Compound, Space group, Functional, Result, experiment
CNTi₆, #163, r2SCAN, electron phonon coupling lambda 0.84; three lowest branches share of lambda 14 %; superconducting temperature 10 K; superconducting temperature anisotropic 11 K; superconducting temperature by McMillan's formula 11 K; superconducting temperature by Allen and Dynes formula 12 K, -
AlGa₂Ta, #119, r2SCAN, electron phonon coupling lambda 0.12; three lowest branches share of lambda 21 %; superconducting temperature 0.00 K; superconducting temperature anisotropic 0.00 K; Sommerfeld coefficient with phonon enhancement 1.7 mJ/(K² mol of formula units); states of both spins at Fermi level 0.16 per eV per atom, -
CrMn₃Se₈, #166, PBEsol, "electron phonon coupling lambda (carriers by spin, minority) 0.30; transport electron phonon coupling (carriers by spin, minority) 0.37", -
L12 TiAl3, Pm-3m, r2SCAN, electron phonon coupling lambda 0.33; three lowest branches share of lambda 41 %; superconducting temperature 0.00 K; superconducting temperature anisotropic 0.19 K; Sommerfeld coefficient with phonon enhancement 6.5 mJ/(K² mol of formula units); states of both spins at Fermi level 0.52 per eV per atom, -
G-phase Ge₇Ni₁₆Zr₆, -, r2SCAN, electron phonon coupling lambda 0.24; three lowest branches share of lambda 4 %; superconducting temperature 0.00 K; superconducting temperature anisotropic 0.00 K; Sommerfeld coefficient with phonon enhancement 42 mJ/(K² mol of formula units); states of both spins at Fermi level 0.50 per eV per atom, -
Sb₃Sc₄Se, #65, PBEsol with spin–orbit coupling, electron phonon coupling lambda 0.21; three lowest branches share of lambda 13 %; superconducting temperature 0.00 K; superconducting temperature anisotropic 0.00 K; Sommerfeld coefficient with phonon enhancement 7.1 mJ/(K² mol of formula units); states of both spins at Fermi level 0.31 per eV per atom, -
IrLi₂Si₃, #194, PBEsol with spin–orbit coupling, electron phonon coupling lambda 0.50; three lowest branches share of lambda 15 %; superconducting temperature 1.7 K; superconducting temperature anisotropic 1.8 K; superconducting temperature by McMillan's formula 2.0 K; superconducting temperature by Allen and Dynes formula 2.1 K, "electron–phonon coupling constant 0.52 (polycrystal, by McMillan's formula, McMillan formula from Tc = 3.7 K and calorimetric Debye temperature); IrLi2Si3 (phase not stated): superconducting temperature 3.8 K"
SnTeZr, #129, r2SCAN, electron phonon coupling lambda 0.12; three lowest branches share of lambda 17 %; superconducting temperature 0.00 K; superconducting temperature anisotropic 0.00 K; Sommerfeld coefficient with phonon enhancement 1.4 mJ/(K² mol of formula units); states of both spins at Fermi level 0.18 per eV per atom, -
Al₃CuLa, #107, r2SCAN, electron phonon coupling lambda 0.24; three lowest branches share of lambda 31 %; superconducting temperature 0.00 K; superconducting temperature anisotropic 0.00 K; Sommerfeld coefficient with phonon enhancement 4.1 mJ/(K² mol of formula units); states of both spins at Fermi level 0.28 per eV per atom, -
N₅Sc₄Ti, #139, r2SCAN, electron phonon coupling lambda 0.40; three lowest branches share of lambda 36 %; superconducting temperature 0.58 K; superconducting temperature anisotropic 13 K; superconducting temperature by McMillan's formula 0.68 K; superconducting temperature by Allen and Dynes formula 0.69 K, -
Al₄NiRu₃, #47, r2SCAN, electron phonon coupling lambda 0.24; three lowest branches share of lambda 24 %; superconducting temperature 0.00 K; superconducting temperature anisotropic 0.00 K; Sommerfeld coefficient with phonon enhancement 12 mJ/(K² mol of formula units); states of both spins at Fermi level 0.51 per eV per atom, -
BNi₂, #140, r2SCAN, electron phonon coupling lambda 0.21; three lowest branches share of lambda 26 %; superconducting temperature 0.00 K; superconducting temperature anisotropic 0.00 K; Sommerfeld coefficient with phonon enhancement 4.9 mJ/(K² mol of formula units); states of both spins at Fermi level 0.57 per eV per atom, -
Cu₃Si, #65, r2SCAN, electron phonon coupling lambda 0.35; three lowest branches share of lambda 42 %; superconducting temperature 0.00 K; superconducting temperature anisotropic 0.18 K; Sommerfeld coefficient with phonon enhancement 3.5 mJ/(K² mol of formula units); states of both spins at Fermi level 0.27 per eV per atom, -
MnNi₅, #65, PBEsol, "electron phonon coupling lambda (carriers by spin, minority) 0.21; transport electron phonon coupling (carriers by spin, minority) 0.22", -
Ca₄Ga₃Pt, #25, r2SCAN, electron phonon coupling lambda 0.40; three lowest branches share of lambda 31 %; superconducting temperature 0.17 K; superconducting temperature anisotropic 0.61 K; superconducting temperature by McMillan's formula 0.21 K; superconducting temperature by Allen and Dynes formula 0.21 K, -
MgPdAu2, P4/mmm, r2SCAN, electron phonon coupling lambda 0.13; three lowest branches share of lambda 46 %; superconducting temperature 0.00 K; superconducting temperature anisotropic 0.00 K; Sommerfeld coefficient with phonon enhancement 1.9 mJ/(K² mol of formula units); states of both spins at Fermi level 0.18 per eV per atom, -